Computed values

crystal  space group  system  expt.  theory  remark  result
Y2Pt2Sn  P4/mbm  -  -  r2SCAN  -  E_f -1.21 eV/atom
Sc3GaN4  C2/m  Si substituting for Ga, 1 in 4  -  r2SCAN  -  lattice parameter a 10.32 angstrom; unit-cell parameter b 3.104 angstrom; unit-cell edge length c 5.461 angstrom; average distance from the impurity site to the 6 nearest atoms 2.068 angstrom; change in average atomic volume -1.109 %
Ta3TiV2N6  P-6  -  -  PBEsol  -  E_f -1.31 eV/atom
LiTeI4  Cccm  -  -  r2SCAN+rVV10  -  number of 5s electrons per tellurium atom in filled states 1.9; occupied Te 5s band center relative to the Fermi level -11.82 eV; number of 5p electrons per tellurium atom in filled states 3.5; number of 5p electrons per iodine atom in filled states 5.3; occupied I 5p band center relative to the Fermi level -2.10 eV
ordered Ta2Ge0.5Si0.5(101) surface  P4/mcc  t_film = 3.9 Å  -  r2SCAN+SOC  -  work function Φ 4.25 eV
ScCu2In  P63/mmc  -  ScCu2In (Fm-3m): volume 16.09 Å³/atom (diffraction)  r2SCAN  -  atomic volume 16.8 A^3/atom
AuZr4S8  F-43m  -  -  r2SCAN  metallic, and in good metals electrons carry most of the heat  K/μ 2.66; longitudinal sound velocity 4.65 km/s; transverse wave speed c_T 2.33 km/s; mean sound speed 2.61 km/s; Debye temperature 274 K; minimum lattice thermal conductivity 0.64 W/m·K
K2Cu2HgCl6  C2/m  -  -  r2SCAN+rVV10  -  electron effective mass 0.52 m₀